Calculations on Ag1 Cu2 F6 (space group #12) with r2SCAN yield an E$_{hull}$ of 15 meV atom⁻¹, a cohesive energy of the solid of 3.43 eV atom⁻¹, a density of states at the Fermi energy of 0.31 per eV per atom, a band value of the electronic specific heat coefficient of 6.66 mJ/(mol K²) and a theoretical density of 5.05 g/cc. With r2SCAN, we obtain for Ba4 O12 Pu3 Sc1 (space group #229) an E$_{hull}$ of 37 meV atom⁻¹, a cohesive energy of the solid of 6.12 eV atom⁻¹, a density of states at the Fermi energy of 0.17 per eV per atom, a band value of the electronic specific heat coefficient of 7.8 mJ/(mol K²), a theoretical density of 7.81 g/cc and a formation enthalpy with spin-orbit coupling of -3.358 eV atom⁻¹. Calculations on In1 Sc1 Se2 (space group #166) with PET-OMAD-S (machine-learned potential) yield a lowest optical phonon frequency at Γ (imaginary shown as negative) of 53.15 cm^-1, an average linear thermal expansion coefficient at 300 K of 20.12 ppm/°C, a linear thermal expansion coefficient perpendicular to the c axis at 300 K of 10.55 ppm/°C, a linear thermal expansion coefficient parallel to the c axis at 300 K of 39.28 ppm/°C, a Grüneisen γ(300 K) of 1.602 and an isobaric heat capacity C$_p$ at T = 300 K of 99.12 J/(mol K). With r2SCAN, we obtain for Al6 Mg1 Ni5 (space group #65) an E$_{hull}$ of 103 meV atom⁻¹, a cohesive energy of the solid of 4.38 eV atom⁻¹, a density of states at the Fermi energy of 0.29 per eV per atom, a band value of the electronic specific heat coefficient of 8.3 mJ/(mol K²) and a theoretical density of 5.30 g/cc. With PBEsol+DMFT, we obtain for Mn1 Nb7 (space group #139) an electronic specific heat coefficient of 23.928 mJ/(mol K²). Calculations on L12 Ni$_3$Si ((110)-plane biaxial strain: -2%) with PBEsol+DMFT yield an electronic specific heat coefficient of 6.360 mJ/(mol K²). Calculations on F4 Fe1 (space group #14) with r2SCAN+U+rVV10 yield a vibrational entropy at 50 K of 9.5 J/(mol K), a vibrational entropy at 100 K of 32.0 J/(mol K), a vibrational entropy at 200 K of 77.5 J/(mol K), a vibrational entropy at 298 K of 114.5 J/(mol K), a vibrational entropy at 600 K of 191.5 J/(mol K) and a vibrational entropy at 1000 K of 252.5 J/(mol K). With r2SCAN+rVV10, we obtain for Bi2 Se3 (space group #11) a vibrational entropy at 50 K of 48.0 J/(mol K), a vibrational entropy at 100 K of 108.0 J/(mol K), a vibrational entropy at 200 K of 186.0 J/(mol K), a vibrational entropy at 298 K of 234.0 J/(mol K), a vibrational entropy at 600 K of 320.0 J/(mol K) and a vibrational entropy at 1000 K of 383.5 J/(mol K). Experimentally, Bi2 Se3 (R-3m) has a standard entropy of 245.1 J/(mol K) (polycrystal, 298 K, EMF of concentration cells). Calculations on C1 Cr2 Fe1 (space group #62) with r2SCAN yield an E$_{hull}$ of 131 meV atom⁻¹, a cohesive energy of the solid of 4.68 eV atom⁻¹, a density of states at the Fermi energy of 0.57 per eV per atom, a band value of the electronic specific heat coefficient of 5.40 mJ/(mol K²) and a theoretical density of 7.07 g/cc. Calculations on Pd4 Sb3 Sn1 Sr2 (space group #115) with r2SCAN yield an E$_{hull}$ of 0.0 meV atom⁻¹, a cohesive energy of the solid of 3.91 eV atom⁻¹, a density of states at the Fermi energy of 0.47 per eV per atom, a band value of the electronic specific heat coefficient of 11.2 mJ/(mol K²), a theoretical density of 7.73 g/cc and a formation enthalpy with spin-orbit coupling of -0.816 eV atom⁻¹. Calculations on Ce2 Li1 Mn1 S5 (space group #36) with r2SCAN yield an E$_{hull}$ of 2 meV atom⁻¹, a cohesive energy of the solid of 4.93 eV atom⁻¹, a density of states at the Fermi energy of 0.38 per eV per atom, a band value of the electronic specific heat coefficient of 8.19 mJ/(mol K²) and a theoretical density of 4.58 g/cc. Calculations on Cu4 Se3 (space group #227) with r2SCAN yield an E$_{hull}$ of 84 meV atom⁻¹, a cohesive energy of the solid of 3.42 eV atom⁻¹, a density of states at the Fermi energy of 0.21 per eV per atom, a band value of the electronic specific heat coefficient of 3.43 mJ/(mol K²) and a theoretical density of 6.21 g/cc. Calculations on As1 Ba2 Sb2 Sc2 (space group #139) with r2SCAN+rVV10 yield an E$_{hull}$ of 95 meV atom⁻¹, a cohesive energy of the solid of 4.31 eV atom⁻¹, a density of states at the Fermi energy of 0.84 per eV per atom, a band value of the electronic specific heat coefficient of 13.86 mJ/(mol K²), a theoretical density of 5.06 g/cc and a formation enthalpy with spin-orbit coupling of -1.233 eV atom⁻¹. Calculations on Cr1 Fe1 Mn2 Ta2 (space group #12) with PBEsol+DMFT yield an electronic specific heat coefficient of 60.12 mJ/(mol K²). With r2SCAN, we obtain for Mg1 Pt6 Ta1 (space group #123) an E$_{hull}$ of 0.0 meV atom⁻¹, a cohesive energy of the solid of 6.24 eV atom⁻¹, a density of states at the Fermi energy of 0.48 per eV per atom, a band value of the electronic specific heat coefficient of 9.04 mJ/(mol K²), a theoretical density of 18.57 g/cc and a formation enthalpy with spin-orbit coupling of -0.742 eV atom⁻¹. With r2SCAN, we obtain for Bi2 Cd1 Ir1 O8 (space group #65) an E$_{hull}$ of 78 meV atom⁻¹, a cohesive energy of the solid of 3.91 eV atom⁻¹, a density of states at the Fermi energy of 0.10 per eV per atom, a band value of the electronic specific heat coefficient of 2.9 mJ/(mol K²), a theoretical density of 8.80 g/cc and a formation enthalpy with spin-orbit coupling of -0.881 eV atom⁻¹. With PET-OMAD-S (machine-learned potential), we obtain for Bi2 O6 Sr1 (space group #162) a lowest optical phonon frequency at Γ (imaginary shown as negative) of 80.84 cm^-1, an average linear thermal expansion coefficient at 300 K of 9.636 ppm/°C, a Grüneisen γ(300 K) of 0.945, an isobaric heat capacity C$_p$ at T = 300 K of 184.50 J/(mol K) and a S(298.15 K) of 220.68 J/(mol K). Calculations on Ti1 W1 (space group #129) with r2SCAN yield a lowest optical phonon frequency at Γ (imaginary shown as negative) of 126.2 cm^-1, an average linear thermal expansion coefficient at 300 K of 5.683 ppm/°C, a Grüneisen γ(300 K) of 1.246, an isobaric heat capacity C$_p$ at T = 300 K of 49.26 J/(mol K) and a S(298.15 K) of 66.94 J/(mol K). Calculations on TaCo2Al (space group Fm-3m) (-1% biaxial strain in the (110) plane) with PBEsol+DMFT yield an electronic specific heat coefficient of 18.800 mJ/(mol K²). Calculations on La1 Pd1 Tl1 (space group #189) with r2SCAN yield a vibrational entropy at 50 K of 29.7 J/(mol K), a vibrational entropy at 100 K of 69.3 J/(mol K), a vibrational entropy at 200 K of 117.6 J/(mol K), a vibrational entropy at 298 K of 147.0 J/(mol K), a vibrational entropy at 600 K of 198.9 J/(mol K) and a vibrational entropy at 1000 K of 237.0 J/(mol K). Calculations on Cu1 Ge4 La2 Pd3 (space group #115) with r2SCAN yield an E$_{hull}$ of 16 meV atom⁻¹, a cohesive energy of the solid of 4.76 eV atom⁻¹, a density of states at the Fermi energy of 0.44 per eV per atom, a band value of the electronic specific heat coefficient of 10.3 mJ/(mol K²) and a theoretical density of 8.22 g/cc. With r2SCAN, we obtain for La2CaSnO6 (space group R-3) a lowest optical phonon frequency at Γ (imaginary shown as negative) of 92.57 cm^-1, an average linear thermal expansion coefficient at 300 K of 0.798 ppm/°C, a Grüneisen γ(300 K) of 0.111, an isobaric heat capacity C$_p$ at T = 300 K of 204.3 J/(mol K) and a S(298.15 K) of 238.2 J/(mol K). Calculations on TlAlF4 (space group C2/c) with r2SCAN yield a vibrational entropy at 50 K of 27.6 J/(mol K), a vibrational entropy at 100 K of 61.2 J/(mol K), a vibrational entropy at 200 K of 118.8 J/(mol K), a vibrational entropy at 298 K of 163.8 J/(mol K), a vibrational entropy at 600 K of 256.8 J/(mol K) and a vibrational entropy at 1000 K of 330.6 J/(mol K). With PBEsol+DMFT, we obtain for SrCaRh4Sn4 (space group Cmmm) (-1.5% uniaxial strain along [001]) an electronic specific heat coefficient of 8.96 mJ/(mol K²). With r2SCAN+rVV10, we obtain for germanium-antimony-tellurium-sulfur glass (34 at.% Ge, 13 at.% Sb, 23 at.% Te and 30 at.% S) (remark: a learned potential made the glass) a phonon entropy at 300 K of 4.79 k_B per atom and an energy of zero-point motion of 28.3 meV atom⁻¹. Calculations on Ag5 Ca6 Ga1 (space group #65) with r2SCAN yield an E$_{hull}$ of 33 meV atom⁻¹, a cohesive energy of the solid of 2.79 eV atom⁻¹, a density of states at the Fermi energy of 0.65 per eV per atom, a band value of the electronic specific heat coefficient of 18.4 mJ/(mol K²) and a theoretical density of 4.71 g/cc. Calculations on alpha-B (space group #166) (at 5 GPa) with PET-OMAD-S (machine-learned potential) yield a lowest optical phonon frequency at Γ (imaginary shown as negative) of 515.6 cm^-1, an average linear thermal expansion coefficient at 300 K of 2.648 ppm/°C, a linear thermal expansion coefficient perpendicular to the c axis at 300 K of 1.286 ppm/°C, a linear thermal expansion coefficient parallel to the c axis at 300 K of 5.373 ppm/°C, a Grüneisen γ(300 K) of 0.651 and an isobaric heat capacity C$_p$ at T = 300 K of 10.76 J/(mol K). When B (phase not stated) at ambient pressure is measured, the linear thermal expansion coefficient is 4.8 10⁻⁶/K (polycrystal, 298 to 573 K), the linear thermal expansion coefficient is 5 10⁻⁶/K (273 to 373 K), the linear thermal expansion coefficient is 5 10⁻⁶/K (296 K, boron fibre, density 2.4 g/cm3) and the heat capacity is 2.65 cal/(mol K) (298.16 K, crystalline, low-temperature calorimetry). When B (β, R-3m) at ambient pressure is measured, the Grüneisen parameter is 1 (high-temperature limit, thermal expansion data). With PBEsol, we obtain for Pd2 W1 (space group #71) a lowest optical phonon frequency at Γ (imaginary shown as negative) of 121.8 cm^-1, an average linear thermal expansion coefficient at 300 K of 7.657 ppm/°C, a Grüneisen γ(300 K) of 2.281, an isobaric heat capacity C$_p$ at T = 300 K of 73.44 J/(mol K) and a S(298.15 K) of 102.15 J/(mol K). With r2SCAN, we obtain for Al5 Cu2 Mg1 (space group #71) an E$_{hull}$ of 85 meV atom⁻¹, a cohesive energy of the solid of 3.52 eV atom⁻¹, a density of states at the Fermi energy of 0.25 per eV per atom, a band value of the electronic specific heat coefficient of 4.72 mJ/(mol K²) and a theoretical density of 3.86 g/cc. With PBEsol+DMFT, we obtain for Ru4 Ti5 W1 (space group #123) (at 2 GPa) an electronic specific heat coefficient of 12.89 mJ/(mol K²). Calculations on hcp Ru (space group P63/mmc) with PBEsol+DMFT yield an electronic specific heat coefficient of 2.163 mJ/(mol K²). Experiment gives it a Sommerfeld coefficient of 2.95 mJ/(mol K²) (from 1.5 to 4 K, from the heat capacity). Calculations on delta-Al$_3$Ni$_2$ (space group #164) with PBEsol+DMFT yield an electronic specific heat coefficient of 3.365 mJ/(mol K²).